Formula; Symmetry; Case; Functional; Remark; Result; experimental value
Mn2FeAl3; P4/mmm, #123; -; r2SCAN; -; "mean Bader basin volume (Mn) 15.7 Å³; mean Bader basin volume (Fe) 16.5 Å³; mean Bader basin volume (Al) 10.6 Å³"; -
LaNiSb2; P4/nmm; -; r2SCAN; -; "density 7.42 g/cm³; energy above competing phases 45 meV/atom; cohesive energy 4.25 eV/atom; states at Fermi level 0.64 per eV per atom"; -
TiS2; R-3m, #166; -; r2SCAN+SOC; The undoped crystal's own electrons and holes change the coefficient by 10 μV/K or more up to 10¹⁹ per cm³ at 300 K, up to 10²⁰ at 600 K and up to 10²⁰ at 900 K, and the second set's often at heavier doping and lower temperature too. Those values hang on the gap, and on giving electrons and holes the same relaxation time. r2SCAN usually makes a gap too narrow. HSE06 gives these bands a gap of 0.61 eV; "undoped conductivity over relaxation time (300 K) 0.28 ×10¹⁸ per Ω m s; undoped conductivity over relaxation time (600 K) 3.0 ×10¹⁸ per Ω m s; undoped conductivity over relaxation time (900 K) 8.6 ×10¹⁸ per Ω m s"; -
C40 TaSi2; -; -; r2SCAN; -; bulk modulus 196 GPa; bulk modulus = 192.5 GPa (295 K, resonant ultrasound spectroscopy)
Cu2Au4Al3; C2/c; -; r2SCAN; -; "mean Bader charge (Cu) -0.17 e; mean Bader charge (Au) -1.30 e; mean Bader charge (Al) 1.85 e"; -
YSc3O8; Cm, #8; -; MACE-MPA-0 (machine-learned potential); -; volume 11.5 Å³/atom; -
HfTiCu3; P4/nmm, #129; -; r2SCAN; -; "mean Bader basin volume (Hf) 14.2 Å³; mean Bader basin volume (Ti) 13.0 Å³; mean Bader basin volume (Cu) 15.2 Å³"; -
TiRh; P4/mmm; -2% biaxial strain in the (001) plane; CHGNet 0.3.0 (machine-learned potential); -; volume 15.0 Å³/atom; unstrained TiRh (P4/mmm): volume = 14.95 Å³/atom (diffraction)
Ba2Nd2Fe4O11 (010); Cmmm, #65; -; r2SCAN; may be polar; surface energy 1.07 J/m2; -
Sr3P4; Fdd2, #43; temp. 300 K; r2SCAN+rVV10; -; "frequency below which heat is carried in 100 nm grains (50%) 53 cm-1; frequency below which heat is carried in 100 nm grains (90%) 114 cm-1"; -
Zr2RuPdSb2; I-42d; -; r2SCAN shifted to the HSE06 gap; -; "theoretical onset above band gap 0.63 eV; onset of direct absorption at 10 per μm 2.15 eV; direct absorption at 589 nm 7.4 per μm; efficiency of an ideal solar cell 0.5 μm thick by direct absorption 17.9 %"; -
Hg3Te2Se; Imm2, #44; -; HSE06; -; theoretical band gap 0.00 eV; -
C4H6DyFO6; C2/m; (001) surface, ending in half a plane of F over 2 H; r2SCAN+rVV10; -; surface energy 0.41 J/m2; -
C21H13CdNO4; P-1; (1-10) surface, ending in O (out of O2H) over 2 H, CH, OH (out of O2H) and H, from the bulk band edges; r2SCAN+rVV10; -; surface ionization energy 6.51 eV; -
BaHfSi3O9; P-6c2, #188; Nb replacing Hf (Nb_Hf); r2SCAN with HSE06 band edges; -; "unpaired electrons (charge +1) 0.00; unpaired electrons (charge 0) 1; unpaired electrons (charge -1) 2"; -
Ir(100) (Fm-3m) covered by YOF(0001) (R-3m); -; -; r2SCAN+rVV10; "an idealized interface; this method failed its lab check"; "inverse interface capacitance with relaxed ions -0.3 m²/F; added equivalent oxide thickness with relaxed ions -0.1 Å"; -